compound & symmetry & case & theory & remark & calculated energy gap [eV] & experiment \\
\hline
Sc$_{8}$CuAg$_{2}$ & C2/m & - & r²SCAN & - & 0.0 & - \\
PtPdAgGa & P4mm & - & M06-SX & - & 0.0 & - \\
MgTiSiO$_{5}$ & P1 & - & HSE & - & 4.6 & - \\
Li$_{2}$CaGe & Fm-3m & - & HSEsol & - & 0.3 & - \\
C$_{10}$H$_{15}$N$_{3}$O$_{8}$ & P1 & - & HSE & - & 5.8 & - \\
C$_{8}$H$_{6}$N$_{4}$O$_{8}$ & P2$_{1}$/c & - & HSE & - & 4.8 & - \\
HoH$_{2}$Br & R-3m & - & HSE & 4f levels left out & 2.4 & - \\
C$_{4}$H$_{5}$N$_{3}$S & P2$_{1}$/c & - & HSE & - & 3.5 & - \\
La$_{2}$O$_{2}$(O$_{2}$) & C2/m & - & r²SCAN & - & 4.0 & - \\
Hf$_{2}$Co$_{2}$Pd & P4/mbm & - & r²SCAN & - & 0.0 & - \\
BiPS$_{4}$ & Ibca & geometry: r2SCAN-rVV10 & B3LYP & - & 2.7 & - \\
Cs$_{2}$GeTeSe$_{2}$ & C2/m & - & an optimally tuned hybrid with spin-orbit coupling & - & 2.3 & - \\
Ag$_{2}$Cu$_{5}$ & R-3m & - & HSE & - & 0.0 & - \\
YScGaN$_{3}$ & Imm2 & - & HSE & - & 2.0 & - \\
Hf$_{4}$Al$_{2}$CF & P-3m1 & at the lattice parameters of Hf$_{4}$Al$_{2}$CN & GGA-PBEsol & - & 0.0 & - \\
InAl$_{4}$As$_{3}$Sb$_{2}$ & C2 & (100) surface plane, t$_{film}$ = 4.7 Å & HSE & - & 0.4 & - \\
C$_{32}$H$_{28}$CaO$_{14}$PbS$_{4}$ & C2/m & - & r2SCAN+rVV10 & - & 2.6 & - \\
ordered ZnI$_{1.5}$Br$_{0.5}$ & Pmm2 & - & HSE & - & 3.3 & - \\
TaGa$_{2}$ & P4/mmm & - & r²SCAN & - & 0.0 & - \\
BeP$_{2}$N$_{4}$ & R-3 & - & HSE & - & 5.6 & - \\
Ti$_{3}$V$_{2}$O$_{9}$ & C2/c & - & HSE & - & 2.3 & - \\
CdAl2O4 & Imma & on the lattice of CdFe2O4 & HSE03 & - & 3.0 & - \\
La$_{2}$ScGa$_{2}$ & Immm & - & optB86b-vdW & - & 0.0 & - \\
Ba2ZrTiO6 & Fm-3m & - & r²SCAN & - & 2.8 & Ba2ZrTiO6 (alloy, Pm-3m): band gap 3.3 eV (diffuse reflectance) \\